DFT results

formula	symmetry	functional	remark	result	measured
inverse perovskite InLa$_3$N(1 0 0) slab	-	DFT (PBE)	-	E$_{surf}$ 0.80 J/m2	-
Hg$_2$P$_2$Se$_6$	C2/c, #15	HSE06+D3	-	formation energy from the elements -0.20 eV atom⁻¹	-
Pb$_3$Si$_3$C$_2$	P3m1, #156	PW91	-	density of states N(E) averaged over approximately E$_F$ ± 0.2 eV 0.403 states/eV per atom	-
Co5Pd	P-3m1	r2SCAN meta-GGA	-	atomic volume 11.6 Å3/atom	-
beta1-InMg$_3$	-	r2SCAN meta-GGA	-	formation energy from the elements -0.11 eV atom⁻¹	-
AlLaSi	I4$_1$md, #109	DFT (PBEsol)	-	magnetic moment 0.00 μB per atom	-
matlockite-type samarium oxide chloride	-	DFT (PBE)	4f levels left out	calculated band gap E$_g$ 4.90 eV	optical gap 4.74 eV (tetragonal layered, DyOCl-type, powder, diffuse reflectance spectroscopy)
RbKSn4	F-43m	r2SCAN meta-GGA	-	planar-surface α$_s$ 13 %; quasi-static Q$_{LSPR}$ (−ε$_1$/ε$_2$) at 555 nm 3.74; optical reflectivity at a wavelength of 555 nm 87 %; luminous transmittance in daylight (10 nm film) 54 %; reflectivity difference ΔR between polarisations at λ = 555 nm 0 points; second-highest principal plasma energy divided by the highest 1	-